HgCaSr (Pnma, #62), element: Sr | a learned potential, harmonic, on a structure that the potential relaxed and DFT didn't | upper-to-lower edge frequency ratio of the lowest phonon band gap (machine-learning potential, 1 if no gap) 1.28 | zero-point energy from a machine-learned potential 16.7 meV/atom | S_vib (298 K, MLIP) 148.8 J/(mol K) | Sr-projected average phonon frequency ⟨ω⟩ (ML potential) 82 1/cm | one-dimensional root-mean-square displacement of strontium at 298 K (MLIP) 0.144 Å
YNaSe₂ (R3̄m, #166) | PBEsol | entropy at 298.15 K 149.04 J/(mol K)
galena (PbS) (Fm-3m), started as Pmmn | LDA | direction-averaged CLTE at room temperature 15.85 ×10⁻⁶ K⁻¹ | heat capacity Cp at room temperature 49.52 J/(mol K) | entropy at 298.15 K 85.98 J/(mol K); vs experiment: linear thermal expansion coefficient 20.3 10⁻⁶/K (300 K), heat capacity 49.48 J/(mol K) (galena, 298 K), standard entropy 91 J/(mol K) (298 K)
1T-NiLi₂O₂ | PBEsol, harmonic | upper bound over lower bound of the lowest phononic bandgap from DFT-PBEsol (taken as 1 without a gap) 1 | harmonic ZPVE at the GGA-PBEsol level 72.2 meV/atom | harmonic lattice entropy at 298 K from PBEsol phonons 76.5 J/(mol K) | PBEsol harmonic phonon heat capacity CV at 298 K 92.5 J/(mol K)
Pt₂Nb (Immm, #71) | PBEsol | lowest ω_opt(Γ) (< 0 if imaginary) 107.8 1/cm | direction-averaged CLTE at room temperature 7.505 ×10⁻⁶ K⁻¹ | Grüneisen parameter at room temperature 2.381 | heat capacity Cp at room temperature 73.98 J/(mol K) | entropy at 298.15 K 109.23 J/(mol K)
Ir₂LiSb (Fm3̄m, #225), element: Sb | PBEsol, harmonic | upper bound over lower bound of the lowest phononic bandgap from DFT-PBEsol (taken as 1 without a gap) 1.38 | harmonic ZPVE at the GGA-PBEsol level 38.2 meV/atom | harmonic lattice entropy at 298 K from PBEsol phonons 126.0 J/(mol K) | PBEsol harmonic phonon heat capacity CV at 298 K 90.0 J/(mol K) | average Sb vibrational frequency (PBEsol) 176 1/cm | single-axis r.m.s. vibration amplitude of antimony at 298 K calculated with the PBEsol functional 0.063 Å
LaSrO₂I (Cmcm, #63), temperature: 300 | PET-MAD, anharmonic (SCPH), at 300 K, on a structure that the potential relaxed and DFT didn't | volume at room temperature from SCPH with a machine-learned potential 24.87 A^3/atom | SCPH vibrational entropy S_vib at room temperature (MLIP) 167.0 J/(mol K)
Cu₃SbTe₄ (P4̄3m, #215) | PBEsol | lowest ω_opt(Γ) (< 0 if imaginary) 45.86 1/cm | direction-averaged CLTE at room temperature 18.50 ×10⁻⁶ K⁻¹ | Grüneisen parameter at room temperature 1.708 | heat capacity Cp at room temperature 203.76 J/(mol K) | entropy at 298.15 K 369.84 J/(mol K)
α-zirconium (Zr), under an applied pressure of 1.5 GPa | PBEsol | lowest ω_opt(Γ) (< 0 if imaginary) 66.00 1/cm | direction-averaged CLTE at room temperature 4.788 ×10⁻⁶ K⁻¹ | Grüneisen parameter at room temperature 0.794 | heat capacity Cp at room temperature 24.95 J/(mol K) | entropy at 298.15 K 40.62 J/(mol K); vs experiment: Zr (P63/mmc) at ambient pressure: heat capacity 25.4 J/(mol K) (298.15 K, evaluated compilation); Zr (hcp, P63/mmc) at ambient pressure: linear thermal expansion coefficient 5.9 10⁻⁶/K (293 to 313 K), Grüneisen parameter 0.9 (293 K), standard entropy 38.9 J/(mol K) (298 K)
BiSr₃KO₆ (R3̄c, #167), element: Sr | r²SCAN, harmonic | upper-to-lower edge frequency ratio of the lowest phonon band gap (r2SCAN, 1 if no gap) 1.03 | E_ZPE (r2SCAN) 47.6 meV/atom | phonon entropy at 298 K calculated with r2SCAN 288 J/(mol K) | Sr phonon band center from r2SCAN 128 1/cm | r²SCAN average force constant of strontium 100 N/m | one-dimensional root-mean-square displacement of strontium at 0 K from r2SCAN 0.0417 Å
CsYZnSe3 (Cmcm), element: Cs | PBEsol, harmonic | upper bound over lower bound of the lowest phononic bandgap from DFT-PBEsol (taken as 1 without a gap) 1 | harmonic ZPVE at the GGA-PBEsol level 22.7 meV/atom | harmonic lattice entropy at 298 K from PBEsol phonons 253.2 J/(mol K) | average Cs vibrational frequency (PBEsol) 52 1/cm | average force constant of the Cs atoms from DFT-PBEsol 24 N/m | single-axis r.m.s. vibration amplitude of cesium at 0 K calculated with the PBEsol functional 0.0519 Å
InB3P4 (P-43m) | PBEsol | direction-averaged CLTE at room temperature 4.138 ×10⁻⁶ K⁻¹ | Grüneisen parameter at room temperature 0.752 | heat capacity Cp at room temperature 146.32 J/(mol K) | entropy at 298.15 K 132.40 J/(mol K)
Sn₄MgTe₅ (I4/m, #87), temperature: 300 | PET-OMAD, anharmonic (SCPH), at 300 K (on a structure that the potential relaxed and DFT didn't) | volume at room temperature from SCPH with a machine-learned potential 30.55 A^3/atom | SCPH vibrational entropy S_vib at room temperature (MLIP) 483 J/(mol K)
SnInKTe₄ (I222, #23), element: In | PET-OMAD, harmonic (on a structure that the potential relaxed and DFT didn't) | upper-to-lower edge frequency ratio of the lowest phonon band gap (machine-learning potential, 1 if no gap) 1 | zero-point energy from a machine-learned potential 17.4 meV/atom | S_vib (298 K, MLIP) 356.3 J/(mol K) | MLIP harmonic CV(298 K) 170.8 J/(mol K) | In-projected average phonon frequency ⟨ω⟩ (ML potential) 112 1/cm | one-dimensional root-mean-square displacement of indium at 298 K (MLIP) 0.187 Å
Pb₆MgPr (Fm3̄m, #225), element: Mg | PBEsol, harmonic | upper bound over lower bound of the lowest phononic bandgap from DFT-PBEsol (taken as 1 without a gap) 1 | harmonic ZPVE at the GGA-PBEsol level 12.1 meV/atom | harmonic lattice entropy at 298 K from PBEsol phonons 452.8 J/(mol K) | PBEsol harmonic phonon heat capacity CV at 298 K 197.6 J/(mol K) | average Mg vibrational frequency (PBEsol) 102 1/cm | single-axis r.m.s. vibration amplitude of magnesium at 298 K calculated with the PBEsol functional 0.214 Å
ZnCa₂N₂ (I4/mmm, #139) | PET-OMAD-S (machine-learned potential) | direction-averaged CLTE at room temperature 10.15 ×10⁻⁶ K⁻¹ | Grüneisen parameter at room temperature 1.116 | heat capacity Cp at room temperature 106.05 J/(mol K) | entropy at 298.15 K 120.40 J/(mol K)
Au₄K₃ (R3̄m, #166) | a learned potential, harmonic, on a structure that the potential relaxed and DFT didn't | upper-to-lower edge frequency ratio of the lowest phonon band gap (machine-learning potential, 1 if no gap) 1 | zero-point energy from a machine-learned potential 17.3 meV/atom | S_vib (298 K, MLIP) 337.4 J/(mol K)
CsRb3F4 (Pm-3m) | PBEsol | average high-frequency dielectric constant 2.215 | direction-averaged CLTE at room temperature 35.70 ×10⁻⁶ K⁻¹ | Grüneisen parameter at room temperature 1.760 | heat capacity Cp at room temperature 204.08 J/(mol K) | entropy at 298.15 K 339.84 J/(mol K) | static refractive index n(0) averaged over directions 1.488
Hf2VB6 (R-3m) | PET-OMAD-S (machine-learned potential) | direction-averaged CLTE at room temperature 6.741 ×10⁻⁶ K⁻¹ | Grüneisen parameter at room temperature 1.631 | heat capacity Cp at room temperature 146.79 J/(mol K) | entropy at 298.15 K 122.13 J/(mol K)
Na (Im-3m), at 6 GPa | LDA | direction-averaged CLTE at room temperature 18.09 ×10⁻⁶ K⁻¹ | Grüneisen parameter at room temperature 0.920 | heat capacity Cp at room temperature 24.62 J/(mol K) | entropy at 298.15 K 39.13 J/(mol K); vs experiment: Na (Im-3m) at ambient pressure: Grüneisen parameter 1.3, standard entropy 51.3 J/(mol K) (298.15 K, evaluated compilation); Na (bcc, Im-3m) at ambient pressure: linear thermal expansion coefficient 72 10⁻⁶/K (273 to 373 K), heat capacity 28.23 J/(mol K)
AlMgNaF₆ (Imma, #74) | PBEsol, harmonic | upper bound over lower bound of the lowest phononic bandgap from DFT-PBEsol (taken as 1 without a gap) 1 | harmonic ZPVE at the GGA-PBEsol level 58.0 meV/atom | harmonic lattice entropy at 298 K from PBEsol phonons 198.9 J/(mol K)
diamond (carbon) (C), under an applied pressure of 6 GPa | PET-OMAD-S (machine-learned potential) | direction-averaged CLTE at room temperature 1.273 ×10⁻⁶ K⁻¹ | Grüneisen parameter at room temperature 0.897 | heat capacity Cp at room temperature 6.370 J/(mol K) | entropy at 298.15 K 2.441 J/(mol K); vs experiment: C (diamond, Fd-3m) at ambient pressure: linear thermal expansion coefficient 1 10⁻⁶/K (300 K, type IIa), Grüneisen parameter 1.1 (298 K, from expansion), heat capacity 6.25 J/(mol K) (273 to 373 K), standard entropy 2.4 J/(mol K) (298 K)
AlScY₂N₄ (R3̄m, #166) | PBEsol | lowest ω_opt(Γ) (< 0 if imaginary) 104.0 1/cm | direction-averaged CLTE at room temperature 9.461 ×10⁻⁶ K⁻¹ | linear thermal expansivity normal to the c-axis at room temperature 9.844 ×10⁻⁶ K⁻¹ | αc at room temperature 8.695 ×10⁻⁶ K⁻¹ | Grüneisen parameter at room temperature 2.007 | heat capacity Cp at room temperature 160.00 J/(mol K)
Ca3Pd2Zn4Ga5 (Immm) | a learned potential, quasi-harmonic to first order, at constant pressure, on a structure that the potential relaxed and DFT didn't | MLIP-predicted specific heat at constant pressure at room temperature 347 J/(mol K)
delafossite copper aluminum dioxide (CuAlO2) (R3̄m, #166) | PBEsol | entropy at 298.15 K 65.20 J/(mol K); vs experiment: standard entropy 16 cal/(mol K) (298 K)
HgMg₄O₅ (R3̄m, #166) | r²SCAN, harmonic | upper-to-lower edge frequency ratio of the lowest phonon band gap (r2SCAN, 1 if no gap) 1 | E_ZPE (r2SCAN) 67.8 meV/atom | phonon entropy at 298 K calculated with r2SCAN 172 J/(mol K)
HgCd₂S₃ (Imm2, #44) | PBEsol | lowest ω_opt(Γ) (< 0 if imaginary) 32.37 1/cm | direction-averaged CLTE at room temperature 3.132 ×10⁻⁶ K⁻¹ | Grüneisen parameter at room temperature 0.372 | heat capacity Cp at room temperature 139.62 J/(mol K) | entropy at 298.15 K 232.68 J/(mol K)
AuAgMg₂Sb₂ (P4̄m2, #115) | PET-OMAD-S (machine-learned potential) | direction-averaged CLTE at room temperature 18.21 ×10⁻⁶ K⁻¹ | Grüneisen parameter at room temperature 2.028 | heat capacity Cp at room temperature 148.86 J/(mol K) | entropy at 298.15 K 243.06 J/(mol K)
Cs2CoO3 (C2/m) | PET-OMat, harmonic (on a structure that the potential relaxed and DFT didn't) | upper-to-lower edge frequency ratio of the lowest phonon band gap (machine-learning potential, 1 if no gap) 1.21 | zero-point energy from a machine-learned potential 39.8 meV/atom | S_vib (298 K, MLIP) 220.2 J/(mol K) | MLIP harmonic CV(298 K) 131.4 J/(mol K)
magnesium monosulfide (MgS) (F4̄3m, #216) | PBEsol | direction-averaged CLTE at room temperature 4.629 ×10⁻⁶ K⁻¹ | Grüneisen parameter at room temperature 0.504 | heat capacity Cp at room temperature 43.92 J/(mol K) | entropy at 298.15 K 51.60 J/(mol K); vs experiment: MgS (Fm-3m): heat capacity 45.6 J/(mol K) (298 K); MgS (cubic, Fm-3m): linear thermal expansion coefficient 14.6 10⁻⁶/K, standard entropy 50.3 J/(mol K) (298 K)
SrCaCd4P4 (C2/m) | PBEsol | direction-averaged CLTE at room temperature 13.69 ×10⁻⁶ K⁻¹ | Grüneisen parameter at room temperature 1.456 | heat capacity Cp at room temperature 238.7 J/(mol K) | entropy at 298.15 K 355.6 J/(mol K)
Cu₄AsP (P4/mmm, #123) | a learned potential, quasi-harmonic to first order, at constant pressure, on a structure that the potential relaxed and DFT didn't | MLIP-predicted specific heat at constant pressure at room temperature 144.6 J/(mol K)